Simulation summary

hybrid DFT (HSE06) predicts that electrons in Ag4Bi2O5 [Pnna] has a max. power factor/τ (T = 300 K) of 9.1 ×10¹⁰ W/(m K² s), a max. power factor/τ (T = 600 K) of 17 ×10¹⁰ W/(m K² s) and a max. power factor/τ (T = 900 K) of 21 ×10¹⁰ W/(m K² s).
DFT (r2SCAN) predicts that palladium copper antimonide (Pd7CuSb2) [I4/mmm] has a ΔHf of -0.28 eV per atom.
hybrid DFT (HSE06) predicts that tetragonal cadmium diphosphide has a calculated direct band gap of 2.30 eV. As measured, CdP2 (P43212) has a band gap of 2.02 eV (single crystal, 293 K).
r²SCAN with HSE06 band edges predicts that a WNi4/GaN(0001) Schottky junction (remark: this method failed its lab check) has an n-SBH of 0.93 eV and a p-SBH of 2.22 eV.
DFT (r2SCAN) predicts that BaCdAs2O7 [P-1] (at 300 K) has a κL of 1.2 W/(m K), a lattice thermal conductivity κ_pure of isotopically pure material of 1.2 W/(m K), a lattice thermal conductivity including grain-boundary scattering (100 nm grains) of 1.0 W/(m K), a lattice thermal diffusivity (D_lat) of 0.56 mm²/s, a constant-volume heat capacity of 2.14 MJ/(m³ K) and a heat-capacity-weighted anharmonic phonon linewidth as a percentage of frequency of 3.9.
r²SCAN with HSE06 band edges gives an O_P center in CdGaPS [R3m] (in the growth limit that most favours this defect) a formation energy in the +1 charge state with the Fermi level at the valence band maximum of 0.89 eV, a formation energy in the 0 charge state with the Fermi level at the valence band maximum of 2.64 eV, a formation energy in the -1 charge state with the Fermi level at the valence band maximum of 3.87 eV and a formation energy in the -2 charge state with the Fermi level at the valence band maximum of 6.99 eV.
DFT (r2SCAN) gives thorium osmium hydride (ThOsH6) [R-3m] a CBM effective mass of 1.00 m_e.
DFT (r2SCAN) predicts that barium phosphide (BaP3) [C2/m] has a DOS effective mass md* of the conduction band of 0.31 m_e, an effective DOS Nc (T = 300 K) of 4.3e+18 per cm³, a splitting between the lowest and second-lowest conduction bands of 0.48 eV, a hole mass of 0.34 m_e, a valence band DOS mass of 0.53 m_e and a hole effective density of states (Nv) at 300 K of 9.5e+18 per cm³.
DFT (r2SCAN) gives amorphous Si40La33Sc27 oxynitride with 22% N (remark: a learned potential made the glass) a form. energy of -2.976 eV per atom.
r²SCAN with spin–orbit coupling gives barium tin sulfide (BaSnS3) [Pnma] (remark: The undoped crystal's own electrons and holes change the coefficient by 10 μV/K or more up to 10¹⁸ per cm³ at 900 K, and the second set's often at heavier doping and lower temperature too. Those values hang on the gap, and on giving electrons and holes the same relaxation time. r2SCAN usually makes a gap too narrow) an undoped thermopower at 600 K with ∇T along a of 576 μV K⁻¹, an undoped thermopower at 900 K with ∇T along a of 430 μV K⁻¹, a Seebeck coefficient Sb of the undoped material at 600 K of -622 μV K⁻¹, a Seebeck coefficient Sb of the undoped material at 900 K of -459 μV K⁻¹, a Seebeck tensor component Scc at 600 K without doping of -858 μV K⁻¹ and a Seebeck tensor component Scc at 900 K without doping of -569 μV K⁻¹.
DFT (r2SCAN) gives LaPdAl2 [Cmcm] a R at λ = 450 nm of 52 %, a R at λ = 550 nm of 58 %, a R at λ = 633 nm of 58 % and a R at λ = 650 nm of 58 %.
r²SCAN+rVV10 predicts that AsTe2 [Pnma] has a real permittivity ε′ at 633 nm of 2.0 and an imaginary part of the dielectric function at 633 nm of 13.
DFT (r2SCAN) predicts that TmIn intermetallic [Pm-3m] (remark: metallic, and in good metals electrons carry most of the heat) has a K/G of 2.84, a longitudinal sound velocity of 3.17 km/s, a speed of sound (transverse waves) of 1.55 km/s, a Debye-averaged speed of sound of 1.75 km/s, a Debye temp. of 177 K and a minimum lattice thermal conductivity κ_min of 0.41 W/(m K).
r²SCAN shifted to the HSE06 gap gives potassium tetrachromate [Pc] a refractive index n along [010] at λ = 589 nm of 2.04, a real part of the refractive index at 589 nm with the electric field 17° off the a axis of 2.05 and a refractive index (589 nm, 20° from c) of 2.11.
r²SCAN+rVV10 predicts that sodium thallium silver chloride (NaTlAgCl3) [P21/m] has an energy above the hull (EAH) of 50 meV/atom, a crystal binding energy relative to isolated atoms of 3.06 eV per atom, a crystallographic density Dx of 4.78 g/cc and a formation energy per atom including spin-orbit coupling of -1.268 eV per atom.
r²SCAN+rVV10 predicts that NbF4 [I4/mmm] (-2% uniaxial strain along [100]) has a frequency of the lowest Γ-point optical mode (negative values denote imaginary frequencies) of 78.73 cm^-1.
DFT (r2SCAN) predicts that the (Ti_Al–C_N) defect complex in 2H-aluminium nitride (remark: C_N–Ti_Al(+4) may not be converged) has a metastable trap level Et − Ev (4+/3+) of -0.52 eV.
r²SCAN with spin–orbit coupling gives FeNiB [Pnma] a nickel orbital moment m_orb for S ∥ a of 0.014 μB.
DFT (r2SCAN) gives a SrZr(BO3)2(0001) slab [R-3] (remark: may be polar) a surface energy γ of 2.17 J/m2.
r²SCAN with spin–orbit coupling gives CB electrons in barium indium phosphide (Ba3In2P4) [C2/c] a Seebeck coefficient α for a doping density of 1e+18/cm³ at 300 K of -574 μV K⁻¹, a Seebeck coefficient α for a doping density of 1e+19/cm³ at 300 K of -379 μV K⁻¹, a Seebeck coefficient α for a doping density of 1e+20/cm³ at 300 K of -205 μV K⁻¹ and a Seebeck coefficient α for a doping density of 1e+21/cm³ at 300 K of -74 μV K⁻¹.
hybrid DFT (HSE06) gives an atomically thin sheet of In2SiS2Se [P-1] (number of layers: 1) a calculated direct band gap of 2.781 eV.
r²SCAN+rVV10 gives C10H12N4O5 [P-1] a mean Bader atomic volume of carbon of 8.0 Å³, a mean Bader atomic volume of hydrogen of 3.6 Å³, a mean Bader atomic volume of oxygen of 17.0 Å³ and a mean Bader atomic volume of nitrogen of 13.5 Å³.
OFR2 predicts that a Cu_Ta center in tantalum disilicide [P3212] (1/9 substitution) (remark: doubtful: it includes the strain energy of another functional's geometry) has a ΔE_sub of 3.20 eV.
DFT (r2SCAN) predicts that manganese ruthenium rhodium antimonide (MnRuRhSb) [F-43m] has a R at λ = 450 nm of 46 %, a R at λ = 550 nm of 43 %, a R at λ = 633 nm of 47 % and a R at λ = 650 nm of 47 %.
DFT (r2SCAN) gives NbPd14Ag intermetallic [P4/mmm] a width of the energy range where the principal components of Re ε differ in sign of 0.00 eV and an average interband contribution to Im(ε) in the 800–2500 nm range of 63.
DFT (r2SCAN) predicts that Mg2Ag5 intermetallic [C2/c] (remark: metallic, and in good metals electrons carry most of the heat) has a K/G of 3.18, a longitudinal sound velocity of 3.88 km/s, a speed of sound (transverse waves) of 1.83 km/s, a Debye-averaged speed of sound of 2.06 km/s, a Debye temp. of 235 K and a minimum lattice thermal conductivity κ_min of 0.62 W/(m K).
r²SCAN+rVV10 predicts that C17H12BrNO [P-1] has a single-crystal elastic constant C24 of 0.1 GPa, a single-crystal elastic constant C25 of 0.3 GPa, a single-crystal elastic constant C26 of -0.2 GPa, a single-crystal elastic constant C34 of -0.5 GPa, a single-crystal elastic constant C35 of -6.3 GPa and a single-crystal elastic constant C36 of 1.5 GPa.
hybrid DFT (HSE06) predicts that AsNO [Cc] has a calculated direct band gap of 4.840 eV.
r²SCAN+rVV10 gives a film of cubic Y2C3(110) on cubic Mg3P2(110) a shortest nearest-neighbor distance across the interface of 2.23 angstrom and an interfacial dipole of -0.38 eV.
r²SCAN+U gives CaNiP2O7 [P-1] (remark: without LO-TO splitting) a maximum zone-center phonon frequency (no LO-TO splitting) of 1182 cm^-1.
DFT (r2SCAN) predicts that a CdAl4As4S(010) slab [Imm2] has a surface energy γ of 0.62 J/m2.
hybrid DFT (HSE06) gives ordered Cd0.25Hg0.25Zn0.5Se [P-42m] (under +1.5% shear between [110] and [001]) (remark: without LO-TO splitting) a maximum zone-center phonon frequency (no LO-TO splitting) of 196 cm^-1.